Simulation summary

compound, space group, case, theory, remark, result, observed
1L-PdSe2 in contact with Ti(0001), -, -, r2SCAN+rVV10, the sheet didn't stay whole, unrelaxed work of adhesion 5.18 J m⁻²; interlayer distance 2.02 angstrom; contact work function 4.64 eV; VL shift on addition of the two-dimensional layer 0.542 eV, -
rhombohedral Na2CaPbCl6, #146, -, r2SCAN+rVV10, -, mean net atomic charge of Na from Bader analysis 0.88 e; mean net atomic charge of Ca from Bader analysis 1.61 e; mean net atomic charge of Pb from Bader analysis 1.35 e; mean net atomic charge of Cl from Bader analysis -0.79 e, -
orthorhombic Cu3Au8Zn2, #65, -, r2SCAN, -, "unscreened free-electron (Drude) plasma energy 6.50 eV; minimum principal-axis bare plasma energy ħω_p,min 6.35 eV; −ε1/ε2 at 633 nm 1.8; absorptance averaged over the solar spectrum in the opaque limit 23 %; light transmittance τv of a 10 nm layer 39 %; hyperbolic spectral bandwidth Δ(ħω) 0.00 eV", -
CsGaSe2-mC64, -, -, r2SCAN+rVV10, -, distance to the convex hull 0.0 meV atom⁻¹; energy of cohesion 3.49 eV per atom; mass density 4.75 g/cm^3, -
rhombohedral LiCa2Pd3, #166, -, r2SCAN, -, magnetic moment per atom 0.00 μ_B/atom, -
rhombohedral HfTa2VC3, #160, -, HSE06, -, D(E) averaged from about 0.2 eV below to about 0.2 eV above EF 0.536 states/eV per atom, -
monoclinic C9H5Cl3N2O, #14, -, r2SCAN+rVV10, -, per-atom electron population of the occupied C(2p) states 2.6; occupied C 2p band centre relative to the VBM -4.85 eV; per-atom electron population of the occupied H(1s) states 0.7; occupied H 1s band centre relative to the VBM -5.47 eV; per-atom electron population of the occupied O(2p) states 4.1; occupied O 2p band centre relative to the VBM -5.63 eV, -
tetragonal Li5CuO2Te, #123, -, GW (G0W0 from HSE06), -, calculated direct band gap 3.037 eV, -
BaPdCdGa, R3m, +1% uniaxial strain along [0001], PET-OMAD-S (machine-learned potential), -, lowest optical-branch frequency at the BZ center (negative for an imaginary mode) 61.86 cm-1, -
monoclinic HfS2Cl2, #12, -, r2SCAN+rVV10, -, enthalpy of formation -1.63 eV per atom, -
Lu2MoO6, C2/c, -, r2SCAN, -, distance to the convex hull 0.0 meV atom⁻¹; energy of cohesion 6.65 eV per atom; mass density 8.21 g/cm^3, -
tetragonal CaPd2Zn9, #141, -, r2SCAN, -, Ca 3d contribution to N(EF) in states per eV per Ca atom 0.78; Pd 4d contribution to N(EF) in states per eV per Pd atom 0.22; Zn 3d contribution to N(EF) in states per eV per Zn atom 0.009, -
tetragonal MnPd6Cu, #123, -, r2SCAN, -, unscreened plasma frequency 4.62 eV; Fermi velocity vF (rms) 3.51 ×10⁵ m/s; electrical resistivity times electron MFP 10.2 ×10⁻¹⁶ Ω m²; lowest free-carrier plasma energy 4.25 eV; plasma frequency along the direction where it is highest 4.80 eV; resistivity–mean free path product along the best axis 9.57 ×10⁻¹⁶ Ω m², -
trigonal ZnVF6, #149, on the lattice of ZnNbF6, PBEsol, -, lowest optical-branch frequency at the BZ center (negative for an imaginary mode) -386.8 cm-1, -
SrPdH6, R-3m, "-2.25% uniaxial strain along [0001], other dimensions held", r2SCAN, -, "lowest optical-branch frequency at the BZ center (negative for an imaginary mode) 92.69 cm-1; orientationally averaged electronic relative permittivity εr,∞ 4.976; orientationally averaged refractive index in the long-wavelength limit 2.231; birefringence (ne − no) 0.057", -
vacancy-ordered double perovskite rubidium hexachlorostannate, -, -, LDA, -, cell volume per atom 26.0 Å3/atom, volume = 28.94 Å³/atom (diffraction)